Computed values

Compound & Space group & System & expt. & Method & Result \\
\hline
TaBa2GeO6 & P4/mmm & at the lattice parameters of Ba2TaSnO6 & - & DFT-HSE06 & second-order elastic constant C33 95.85 GPa; second-order elastic constant C44 79.81 GPa; polycrystalline Poisson's ratio ν (Hill average) 0.162; polycrystalline longitudinal elastic wave velocity vl 5.029 km/s; vt (polycrystal) 3.193 km/s; θD^el 428.8 K \\
Ir6WTi & P-6m2 & - & - & DFT-HSE06 & second-order elastic constant C33 753.4 GPa; second-order elastic constant C44 189.3 GPa; polycrystalline Poisson's ratio ν (Hill average) 0.248; polycrystalline longitudinal elastic wave velocity vl 5.738 km/s; vt (polycrystal) 3.323 km/s; θD^el 453.9 K \\
BaZnF4 (barium zinc fluoride) & Cmc21 & - & - & B3LYP & second-order elastic constant C33 80.1 GPa; second-order elastic constant C44 17.5 GPa; second-order elastic constant C66 26.6 GPa \\
fluorite CdF2 & Fm-3m & - & C44 21.75 GPa & OFR2 & second-order elastic constant C33 186 GPa; second-order elastic constant C44 22.6 GPa; second-order elastic constant C66 22.6 GPa \\